DFT results

Within r2SCAN, V7Ga3 in C2/m, no. 12 is found to have a ħω_p of 1.53 eV, a Fermi velocity vF (rms) of 1.51 ×10⁵ m/s, a ρλ of 33.5 ×10⁻¹⁶ Ω m², a lowest Drude plasma frequency of 1.06 eV, a maximum plasma frequency of 1.77 eV and a best-axis ρλ of 25.0 ×10⁻¹⁶ Ω m². Sc3TeS in P21/m, no. 11 was studied in r2SCAN, where its partial DOS of Sc 3d states at EF per eV and Sc atom equals 0.95, its partial DOS of Te 5s states at EF per eV and Te atom equals 0.004, its partial DOS of Te 5p states at EF per eV and Te atom equals 0.039 and its partial DOS of S 3p states at EF per eV and S atom equals 0.036. Within r²SCAN+U, Y6NpO12 in R-3, no. 148 is found to have an absolute value of the spin moment μS at the Np site (SOC included) of 0.97 μB and a net spin magnetic moment including spin–orbit interaction of 0.94 μB per formula unit. Within PET-OMat-S (machine-learned potential), ordered In0.25Ga0.75Ni in R-3m, no. 166 (ε_[11-20] = +3%, uniaxial) is found to have an E_strained − E_unstrained of 4.037 meV/atom and an axial stress under uniaxial loading (tensile positive) of 3.253 GPa. Ba2InRhO6 in Fm-3m, no. 225 was studied in r2SCAN, where its ħω_p equals 1.10 eV, its Fermi velocity vF (rms) equals 1.40 ×10⁵ m/s, its ρλ equals 65.3 ×10⁻¹⁶ Ω m² and its current spin polarization equals -100 %. Sr7In3O2 in Cmmm, no. 65 was studied in r2SCAN, where its cell volume per atom equals 28.7 Å3/atom. Ba4VN4 in P-1, no. 2 was studied in r²SCAN+SOC (remark: The undoped crystal's own electrons and holes change the coefficient by 10 μV/K or more up to 10¹⁹ per cm³ at 300 K, up to 10²⁰ at 600 K and up to 10²⁰ at 900 K, and the second set's often at heavier doping and lower temperature too. Those values, of which some even have their sign reversed, hang on the gap, and on giving electrons and holes the same relaxation time. r2SCAN usually makes a gap too narrow. HSE06 gives these bands a gap of 0.36 eV), where its Seebeck coefficient S of the undoped material at 300 K equals -42 uV/K, its Seebeck coefficient S of the undoped material at 600 K equals -13 uV/K and its Seebeck coefficient S of the undoped material at 900 K equals -9 uV/K. Holes in Sr2Ca(AsO4)2 in R-3m was studied in r²SCAN+SOC, where its peak τ-scaled power factor σS²/τ at 300 K equals 16 ×10¹⁰ W/(m K² s), its peak τ-scaled power factor σS²/τ at 600 K equals 28 ×10¹⁰ W/(m K² s) and its peak τ-scaled power factor σS²/τ at 900 K equals 31 ×10¹⁰ W/(m K² s). MgVO2 in R-3m, no. 166 was studied in HSE06, where its theoretical lowest direct bandgap equals 3.53 eV. La2GdSbO7 in Imma, no. 74 was studied in r2SCAN, where its a-axis hole mass mh,a equals 0.82 mₑ, its hole effective mass along b equals 2.8 mₑ and its hole effective mass along the c axis equals 6.3 mₑ. Ca2GaGeAs in P21/m was studied in r²SCAN+rVV10, where its Ge quadrupolar coupling constant CQ (absolute value) equals 13.4 MHz, its Ge NQR frequency ν_NQR (highest line) equals 2.21 MHz, its zz component of the As electric-field-gradient tensor in its principal axis system equals 13.1 ×10²¹ V/m², its (Vxx − Vyy)/Vzz at the As site equals 0.85, its As quadrupolar coupling constant CQ (absolute value) equals 98.5 MHz and its As NQR frequency ν_NQR (highest line) equals 54.9 MHz. Within PBEsol+U, MnPt3O6 in Cmmm (remark: not the ground state) is found to have a magnetic moment per atom of 0.50 Bohr magnetons per atom. Fr3PuF7 in Cm, no. 8 was studied in HSE06, where its theoretical lowest direct bandgap equals 3.95 eV. Within r²SCAN with HSE06 band edges, the Sr vacancy (V_Sr) in Sr3P6O6N8 in P-3, no. 147 (crystallographic site 2d, x/a = 1/3, y/b = 2/3, z/c = 0.12) is found to have a number of unpaired spins in charge state 0 of 0.00, a number of unpaired spins in charge state -1 of 1 and a number of unpaired spins in charge state -2 of 0.00. MgCd2S3 in P-3m1, no. 164 (+4.5% isotropic strain within the (0001) plane) was studied in AM05, where its theoretical lowest direct band-gap energy E_dir equals 1.375 eV. Within r²SCAN+SOC, Cd2PdO4 in Pbam, no. 55 is found to have a r2SCAN+SOC band gap of 0.96 eV. Within WC, KRbSnCl6 in P3m1, no. 156 is found to have a theoretical band gap Eg of 2.66 eV. Within r2SCAN, Cu4GaGe in Cmcm, no. 63 is found to have a partial DOS of Cu 3d states at EF per eV and Cu atom of 0.11, a partial DOS of Ga 4s states at EF per eV and Ga atom of 0.075, a partial DOS of Ga 4p states at EF per eV and Ga atom of 0.40, a partial DOS of Ge 4s states at EF per eV and Ge atom of 0.074 and a partial DOS of Ge 4p states at EF per eV and Ge atom of 0.52. Within r2SCAN, a (010) slab of Sr4Ca3Sn3N2 in Cmmm, no. 65 (Sn-terminated, with Sr beneath) is found to have a shift of the outer Sn atoms toward the vacuum, relative to the slab midplane of -0.59 Å. A Sb dopant on a Sn site (Sb_Sn) in tin tetrafluoride (SnF4) in I4/mmm, no. 139 was studied in r²SCAN+rVV10 with HSE06 band edges, where its ZPL for capture of a valence-band hole (initial charge state 0) equals 4.53 eV, its Franck–Condon shift for hole capture at charge 0 equals 1.66 eV, its average phonon energy for hole capture in charge state 0 equals 68 meV, its lower bound on the electron–phonon coupling strength (Huang–Rhys S) for hole capture at defect charge 0 equals 24.5, its classical barrier ΔEb for non-radiative hole capture in the 0 charge state equals 1.24 eV and its peak photon energy emitted if hole capture by the 0 charge state is radiative equals 2.87 eV. IrGe in P213, no. 198 was studied in r²SCAN-L, where its cell volume per atom equals 14.9 Å3/atom. Measurements on IrGe (Pnma) find a volume of 15.37 Å³/atom (diffraction). ordered Bi2Te0.5S2.5 in C2/m, no. 12 was studied in r²SCAN+rVV10, where its E_form equals -0.29 eV/atom. FeIr in C2/m, no. 12 was studied in r²SCAN+SOC, where its m_orb(Fe) for M ∥ b equals 0.090 μB, its m_orb(Fe) for M ∥ [0.23 0 1] equals 0.079 μB and its m_orb(Ir) for M ∥ [0.23 0 1] equals -0.001 μB. BaSrCoPdN in Imma was studied in r2SCAN (remark: doubtful: the cell and its end members may not have kept one structure), where its enthalpy of mixing ΔH_mix from the P4/mmm end members Sr2CoPdN and Ba2CoPdN equals 16.06 meV/atom.